DFT results

| Compound | Symmetry | System | Method | Remark | Result | expt. |
|---|---|---|---|---|---|---|
| Cu3Pd3Hf2 | R32 | - | r2SCAN meta-GGA | - | bulk modulus K 170 GPa | - |
| Pd3Si | Pnma | for T = 600 K | r2SCAN meta-GGA | - | frequency at which the normalised accumulated lattice thermal conductivity reaches 50% 53 cm⁻¹; frequency at which the normalised accumulated lattice thermal conductivity reaches 90% 139 cm⁻¹ | - |
| Bi3InTa4O16 | P1 | - | r2SCAN meta-GGA | - | elastic constant C24 0.5 GPa; elastic constant C25 -11.1 GPa; elastic constant C26 -2.5 GPa; elastic constant C34 0.6 GPa; elastic constant C35 -9.0 GPa; elastic constant C36 -3.6 GPa | - |
| C6H4N2S2 | P212121 | - | r²SCAN+rVV10 | - | atomic volume 12 Å^3/atom | volume = 12.85 Å³/atom (293 K, diffraction) |
| 4H-silicon carbide | - | C-on-Si antisite defect next to an O interstitial defect | HSE06 hybrid DFT | C_Si–O_i(+3) can rearrange into a lower defect; the host may rearrange around C_Si–O_i(+3); C_Si–O_i can rearrange into a lower defect | binding energy Eb (energy cost of separating the pair) for (C_Si-O_i)^{+3} from C_Si^{0} + O_i^{+1} + 2 h⁺ 1.95 eV | - |
| Sn2Ni3Li3 | R3m | - | r2SCAN meta-GGA | - | plasma frequency 4.56 eV; r.m.s. Fermi speed 5.02 ×10⁵ m/s; ρ0 × λ 13.9 ×10⁻¹⁶ Ω m²; plasma frequency along the direction where it is lowest 3.33 eV; max. plasma freq. 5.07 eV; ρ × λ (best axis) 11.4 ×10⁻¹⁶ Ω m² | - |
| Cu2Pt | I41/amd | - | r2SCAN meta-GGA | - | calculated band-gap energy 0.0 eV | - |
| RuNi2Y6 | Immm | - | r2SCAN meta-GGA | - | ε′(633 nm) -0.57; imaginary part of the relative permittivity at 633 nm 22 | - |
| Ti7Ga2O6 | C2/m | - | r2SCAN meta-GGA | - | elastic constant C46 4.0 GPa | - |
| Ti2Bi5O12 | C2/m | - | r2SCAN meta-GGA | - | mean Bader charge on bismuth atoms 2.04 e; mean Bader charge on titanium atoms 2.31 e; mean Bader charge on oxygen atoms -1.23 e | - |
| a-Te-In (20 at.% In, balance Te) | - | - | r²SCAN+rVV10 | - | density ρ 5.731 g cm⁻³; mean coordination number ⟨r⟩ 2.867; mean bond length 2.859 angstrom; formation energy -0.104 eV atom⁻¹ | - |
| Ga2SrBa2As4 | C2/m | for T = 300 K | r²SCAN+rVV10 | - | lattice thermal conductivity 1.9 W/(m K); κL (isotopically pure) 1.9 W/(m K); polycrystalline lattice thermal conductivity (100 nm grain size) 1.4 W/(m K); lattice thermal diffusivity αL 1.3 mm²/s; volumetric heat capacity at constant volume 1.44 MJ/(m³ K); heat-capacity-weighted relative anharmonic linewidth (% of phonon frequency) 1.8 | - |
| Ga4B3Sb7 | R3m | - | GGA-PBEsol | - | ΔEf 0.3 eV atom⁻¹ | - |
| Ca2MgRhO6 | R-3 | - | r2SCAN meta-GGA | doubtful: the gap is so narrow that the bands may be crossed or inverted | calculated band-gap energy 0.1 eV | - |
| GaTaSeCl4 | C2 | -3% [100] uniaxial strain | rVV10 | - | lowest ω_opt(Γ) (< 0 if imaginary) 28.58 cm⁻¹ | - |
| Au6Pd5Hf | Immm | - | r2SCAN meta-GGA | - | EFG tensor eigenvalue Vzz for Hf 6.17 ×10²¹ V/m²; Hf quadrupolar coupling magnitude 503 MHz; maximum hafnium nuclear quadrupole resonance (NQR) frequency 106 MHz | - |
| Sn2SSe | - | sheet, +0.75% biaxial strain in its plane | PBE0@PBE | - | E_vac − E_CBM 2.9 eV | - |
| Mo6AlGe | Pm-3 | - | r2SCAN meta-GGA | - | shortest Mo–Mo distance 2.47 angstrom; first-neighbor distance r(Mo–Al) 2.76 angstrom; first-neighbor distance r(Mo–Ge) 2.76 angstrom | - |
| Sr4CuIn3 | Pmm2 | - | r2SCAN meta-GGA | - | mean atoms-in-molecules (AIM) basin volume for Sr 24.2 Å3; mean atoms-in-molecules (AIM) basin volume for Cu 37.0 Å3; mean atoms-in-molecules (AIM) basin volume for In 47.2 Å3 | - |
| Ce2Si2O7 | P21/c | - | r2SCAN meta-GGA | - | shear modulus G 35 GPa; E-modulus 92 GPa | - |
| hcp magnesium | P63/mmc | - | rev-vdW-DF2 | - | atomic volume 23 Å^3/atom | volume = 23.24 Å³/atom (diffraction) |
| alpha-boron(02-21) surface | - | - | band alignment in G0W0 (on r²SCAN's bands) | about 0.4 eV less on a face of like energy | surface G0W0 ionization potential 5.89 eV; G0W0 electron affinity of the most stable surface 3.79 eV | - |
| VMo4Rh5 | Pmmm | - | r2SCAN meta-GGA | - | interband contribution to ε2 at 0.5 eV 39; interband contribution to ε2 at 0.75 eV 29; interband contribution to ε2 at 1 eV 39; interband contribution to ε2 at 1.25 eV 48; interband contribution to ε2 at 1.5 eV 51; interband contribution to ε2 at 2 eV 42 | - |
| monolayer arsenene on Rh(110) | - | - | r²SCAN+rVV10 | the sheet didn't stay whole | unrelaxed work of adhesion 3.69 J m-2; out-of-plane spacing between the 2D layer and the electrode 1.83 angstrom; work function Φ of the contact 4.57 eV | - |